{"compound": "IrPt2", "space_group": "P-3m1", "method": "SevenNet-0 (machine-learned potential)", "V/N [Å^3/atom]": 15.3}
{"compound": "Y6WO12", "space_group": "R-3", "method": "PET-MAD-S 1.6 (machine-learned potential)", "V/N [Å^3/atom]": 13.5, "lab value": "volume 13.48 Å³/atom (diffraction)"}
{"compound": "NiPbO3", "space_group": "R3c", "method": "PET-OMat-S (machine-learned potential)", "remark": "doubtful: it relaxed to a cell whose proportions differ from the given one's by over 8%", "V/N [Å^3/atom]": 12.3}
{"compound": "Ti2Mn4Al3", "space_group": "P-3m1", "method": "r2SCAN meta-GGA", "V/N [Å^3/atom]": 14.2}